At the r2SCAN+U level, K3Ce(PO4)2 (P2_1/m, no. 11) shows a formation energy from the elements of -2.90 eV/atom.
According to revTPSS, the Mo-Pt-Ni compound MoPtNi2 (Pmm2, no. 25) has a formation energy from the elements of -0.08 eV/atom.
According to r²SCAN, the barium fluoride Ba3F8 (Cm, no. 8) has a formation energy from the elements of -3.36 eV/atom.
According to AM05, Al4SeS5 (P1) has a formation energy from the elements of -0.93 eV/atom.
At the LDA level, ordered In0.5Ga0.5P0.25Sb0.75 (R3m, no. 160) shows a formation energy from the elements of -0.12 eV/atom.
At the r²SCAN level, the titanium manganese silicide TiMnSi (P-62m, no. 189) shows a formation energy from the elements of -0.67 eV/atom.
At the LDA level, Al2Ge2O7 (P2_1/c, no. 14) (remark: doubtful: it includes the strain energy of another functional's geometry) shows a formation energy from the elements of -2.55 eV/atom.
According to r2SCAN+rVV10, La3GeSe6 (Cmc2_1, no. 36) has a formation energy from the elements of -1.76 eV/atom.
At the GGA-PBEsol level, HfSi7 (Fm-3m) shows a formation energy from the elements of 0.09 eV/atom.
According to r²SCAN, ordered Ba0.2Ca0.8 (R-3m, no. 166) has a formation energy from the elements of 0.02 eV/atom.
At the r2SCAN+rVV10 level, RbGaGeSe3 (Cmcm, no. 63) shows a formation energy from the elements of -0.77 eV/atom.
At the PET-MAD-S 1.6+D3(BJ) (machine-learned potential) level, ordered AgAl0.5Ga0.5S2 (I-4, no. 82) shows a formation energy from the elements of -0.82 eV/atom.
At the LDA level, the Ta-Mo compound TaMo2 (Fd-3m, no. 227) (remark: doubtful: it includes the strain energy of another functional's geometry) shows a formation energy from the elements of 0.07 eV/atom.
According to r²SCAN, LaSc4Mg5 (P4/mmm) has a formation energy from the elements of -0.05 eV/atom.
According to r²SCAN, the lanthanum nickel platinum arsenide La2NiPt3As4 (P-4m2, no. 115) has a formation energy from the elements of -0.99 eV/atom.
According to MACE-MPA-0 (machine-learned potential), Hf2PbSiO8 (Cmm2) has a formation energy from the elements of -2.68 eV/atom.
According to r2SCAN-L, TaNbAu3 (Cmcm) has a formation energy from the elements of -0.04 eV/atom.
According to r2SCAN+rVV10, alpha-AgGaO2 has a formation energy from the elements of -1.47 eV/atom.
In experiments on SiSe2 (Ibam), the formation enthalpy is -180 kJ/mol (298 K, thermochemical tables). According to MS1, SiSe2 (I4/mcm) (remark: doubtful: it includes the strain energy of another functional's geometry) has a formation energy from the elements of -0.43 eV/atom.
At the r²SCAN level, the zinc zirconium selenide ZnZr2Se4 (Fd-3m, no. 227) shows a formation energy from the elements of -1.31 eV/atom.
According to r²SCAN, Ti2AlGe3 (Amm2) has a formation energy from the elements of -0.47 eV/atom.
At the r²SCAN level, the palladium indium selenide Pd8In2Se (Immm, no. 71) shows a formation energy from the elements of -0.39 eV/atom.
According to r2SCAN+rVV10, Cs3KZn2Br8 (P-3m1) has a formation energy from the elements of -1.62 eV/atom.
According to r2SCAN+rVV10, CaLaAgSe3 (P21/m) has a formation energy from the elements of -1.71 eV/atom.